Simulation summary

r2SCAN+rVV10 gives Tl₂PbGe₂S₆ (#15) a heat of formation of -0.52 eV/atom.
r2SCAN+rVV10 predicts that Ge(NH₃)₂F₄ (#14) has an effective mass mn* for electrons 2° away from [101] of 0.47 mₑ and an electron mass transverse to that direction of 0.60 mₑ.
r²SCAN gives PdS (#131) a volume per atom of 18.9 Å^3/atom. In experiments on PdS (P42/m), the volume is 17.08 Å³/atom (diffraction).
r2SCAN+rVV10 predicts that ThSe₃ (#11) has an energy above the convex hull of 6 meV atom⁻¹, a cohesion energy of 5.18 eV/atom, a ρ_calc of 6.70 g/cm^3 and a DFT+SOC formation energy of -1.567 eV/atom. As measured, it has a density of 6.77 g/cm³ (ZrSe3 type, X-ray density from lattice parameters, X-ray diffraction).
r2SCAN+U predicts that Ni₃VO₄(AsO₄) (#12) (at 300 K) has a median mean free path Λ of thermal energy carriers of 81 nm, a median vg (heat carriers) of 3.6 km s⁻¹ and a thermal-conductivity-weighted median phonon lifetime of 22 ps.
HSE06 gives CdZn₃Sb₈O₁₆ (#5) a theoretical Eg of 3.36 eV.
r2SCAN+rVV10 shifted to the HSE06 gap gives KNa₂Tl₃Br₆ (#12) a long-wavelength limit of the optical refractive index n∞ of 1.95, an electronic contribution to the dielectric constant of 3.78, a n(589 nm) of 2.01, an optical birefringence (λ → ∞) of 0.046, a birefringence (λ = 589 nm) of 0.055 and an Abbe number (νd) of 20.
r²SCAN predicts that IrAu₂Sn₄ (#12) has an unscreened free-electron (Drude) plasma energy of 5.07 eV, a minimum principal-axis bare plasma energy ħω_p,min of 3.93 eV, a lowest bulk plasmon energy of 14.03 eV, a −ε1/ε2 at 633 nm of 0.16, a solar-weighted absorptance of an optically thick sample of 36 % and a visible light transmittance of a 10 nm film of 20 %.